Calculations on FeSiP3O11 in R-3c with r2SCAN+U yield an electric field gradient V<sub>zz</sub> at Fe of -0.68 ×10²¹ V/m², a (V<sub>xx</sub> − V<sub>yy</sub>)/V<sub>zz</sub> at the Fe site of 0.00, an electric field gradient V<sub>zz</sub> at Si of 0.031 ×10²¹ V/m², a (V<sub>xx</sub> − V<sub>yy</sub>)/V<sub>zz</sub> at the Si site of 0.00, an electric field gradient V<sub>zz</sub> at P of -5.46 ×10²¹ V/m² and a (V<sub>xx</sub> − V<sub>yy</sub>)/V<sub>zz</sub> at the P site of 0.94.
With r²SCAN, we obtain for 6H-Ba<sub>3</sub>InRu<sub>2</sub>O<sub>9</sub> an E above hull of 0.0 meV/atom, a crystal binding energy relative to isolated atoms of 5.27 eV/atom and a ρ of 6.85 g/cc.
Calculations on TmNiSn in Pnma with r²SCAN yield an interband ε<sub>2</sub> at 3 eV of 12 and an interband ε<sub>2</sub> at 5 eV of 8.8.
Calculations on LaY<sub>2</sub>Sc<sub>2</sub> in P4/mbm with r²SCAN yield an electric field gradient V<sub>zz</sub> at La of 19.6 ×10²¹ V/m², a (V<sub>xx</sub> − V<sub>yy</sub>)/V<sub>zz</sub> at the La site of 0.00, a La NQCC (absolute value) of 97.7 MHz and a frequency of the uppermost La NQR line of 20.9 MHz.
With r²SCAN, we obtain for Rb<sub>5</sub>PuO<sub>6</sub> in C2/m a 44 component of the elastic stiffness tensor in Voigt notation of 9.1 GPa, a 55 component of the elastic stiffness tensor in Voigt notation of 24.3 GPa, a 66 component of the elastic stiffness tensor in Voigt notation of 17.3 GPa, a 15 component of the elastic stiffness tensor in Voigt notation of 8.8 GPa, a 25 component of the elastic stiffness tensor in Voigt notation of -2.4 GPa and a 35 component of the elastic stiffness tensor in Voigt notation of 2.9 GPa.
Calculations on the interface between In and AlAs(110) with r²SCAN yield an interface energy per unit area of 0.38 J/m^2.
Calculations on TiTe2 in P63/mmc with HSE06 yield a calculated E<sub>gap</sub> of 0.00 eV. Measurements on TiTe2 (P-3m1) find a band gap of 0 eV (metallic, no gap).
Calculations on Sm<sub>9</sub>Ga<sub>4</sub> in I4/m with r²SCAN yield a bulk elastic modulus of 51 GPa.
Calculations on YTaN2 in P63/mmc with PET-MAD-S 1.6 (machine-learned potential) (remark: without LO-TO splitting) yield a highest Γ-point phonon frequency of 650 cm^-1.
Calculations on Y4Rh2Co2BC in I4/mmm with GGA-PBEsol yield a total magnetic moment per atom of 0.09 μ_B/atom.
With r²SCAN, we obtain for Li4ThU3Se8 in R-3m a magnitude of the Th spin magnetic moment with spin-orbit coupling of 0.17 Bohr magnetons and a magnitude of the U spin magnetic moment with spin-orbit coupling of 2.50 Bohr magnetons.
With r2SCAN+U, we obtain for Sr<sub>4</sub>NiSb<sub>3</sub>O<sub>12</sub> in Im-3m a bare conduction-electron plasma energy E<sub>p</sub> of 2.42 eV, an energy of the lowest-lying plasmon of 1.14 eV, an onset of interband transitions of 0.44 eV, a width of the transparency window above the plasmon of 0.42 eV, a solar absorptance of an opaque sample of 81 % and a fraction of daylight transmitted by a 10-nm-thick film of 91 %.
With r²SCAN, we obtain for HfZrPd in I4mm a shear modulus G of 52.9 GPa, a Young's modulus of 140 GPa, a Poisson's ratio of 0.33, a ρ of 10.6 g/cc, a K of 134 GPa and a universal anisotropic index of 0.75.
Calculations on Ti<sub>4</sub>Ta<sub>2</sub>Si<sub>3</sub>C<sub>3</sub> in C2/c with r²SCAN yield a bare conduction-electron plasma energy E<sub>p</sub> of 4.96 eV, a lowest unscreened intraband plasma energy over electric-field directions of 4.01 eV, an energy of the lowest-lying plasmon of 20.92 eV, a solar absorptance of an opaque sample of 45 %, a fraction of daylight transmitted by a 10-nm-thick film of 28 % and an energy width ΔE of the hyperbolic window of 0.00 eV.
Calculations on Sc<sub>2</sub>Ni<sub>6</sub>Ga in C2/m with r²SCAN yield a n(Ga 4p) per atom summed over filled states of 2.7 and a barycentre of the filled part of the Ga 4p band referenced to the Fermi energy of -3.60 eV.
Calculations on C<sub>15</sub>H<sub>12</sub>Cl<sub>2</sub>N<sub>2</sub>O<sub>3</sub> in Cc with r2SCAN+rVV10 yield a mean Bader basin volume V<sub>Bader</sub> of C of 9.6 Å³, a mean Bader basin volume V<sub>Bader</sub> of H of 5.7 Å³, a mean Bader basin volume V<sub>Bader</sub> of O of 15.0 Å³, a mean Bader basin volume V<sub>Bader</sub> of N of 12.9 Å³ and a mean Bader basin volume V<sub>Bader</sub> of Cl of 30.2 Å³.
Calculations on Sr<sub>2</sub>CuO<sub>2</sub>Br<sub>2</sub> in I4/mmm (temp. 300 K) with r2SCAN+rVV10 yield an intragranular κ<sub>lat</sub> along the a axis (grain size 100 nm) of 4.4 W/mK, a lattice thermal conductivity along the b axis within a single 100 nm grain of 4.4 W/mK and a lattice contribution to the thermal conductivity along c within one grain of size 100 nm of 0.86 W/mK.
Calculations on BaCu<sub>2</sub>S<sub>2</sub> in I4<sub>1</sub>/amd with HSE06 yield a calculated E<sub>gap</sub> of 2.71 eV. In experiments on BaCu2S2 (phase not stated), the band gap is 2.3 eV.
With r2SCAN shifted to the HSE06 gap, we obtain for TaFeRuAl in F-43m a n(0) of 4.71, a clamped-ion dielectric permittivity ε(∞) of 22.2, a n at 589 nm of 5.51, a threshold energy for direct absorption of 1 per micrometer of 1.36 eV, a calculated absorption onset relative to the band gap of 0.18 eV and a threshold energy for direct absorption of 10 per micrometer of 1.66 eV.
With r²SCAN, we obtain for Ba<sub>2</sub>BiScO<sub>6</sub> in Fm-3m an electric field gradient V<sub>zz</sub> at Ba of 0.00 ×10²¹ V/m², an electric field gradient V<sub>zz</sub> at Bi of 0.00 ×10²¹ V/m², an electric field gradient V<sub>zz</sub> at Sc of 0.00 ×10²¹ V/m², an electric field gradient V<sub>zz</sub> at O of 8.87 ×10²¹ V/m², a (V<sub>xx</sub> − V<sub>yy</sub>)/V<sub>zz</sub> at the O site of 0.00 and an O NQCC (absolute value) of 5.49 MHz.
Calculations on Ag<sub>4</sub>Au<sub>4</sub>Al in Cm with r2SCAN+D3(BJ)-ATM yield a volume per atom of 16.9 Å3/atom.
With HSE06, we obtain for Ba3MgFe2O9 in P-3m1 a calculated single-spin-channel band gap of 2.17 eV.
Calculations on hafnium silicon telluride in P4/nmm with r2SCAN+rVV10 yield a shear modulus G of 43.3 GPa, a Young's modulus of 102 GPa, a Poisson's ratio of 0.18, a ρ of 8.35 g/cc, a K of 39.8 GPa and a universal anisotropic index of 2.8. Experimentally, HfSiTe (P4/nmm) has a density of 8.47 g/cm³ (calculated from lattice parameters).
With r²SCAN, we obtain for Sc<sub>2</sub>FeRu<sub>5</sub>Si<sub>2</sub> in P4/mbm a volume per atom of 14.7 Å3/atom.